DFT results

| Crystal | Symmetry | Case | Method | Calculated band gap Eg [eV] | experimental value |
|---|---|---|---|---|---|
| hcp hafnium | - | P = 3 GPa | GGA-PBEsol | 0.0 | Hf (P63/mmc) at ambient pressure: band gap = 0 eV (a metal, no gap) |
| YCa2Si4 | P-4m2 | - | r²SCAN | 0.0 | - |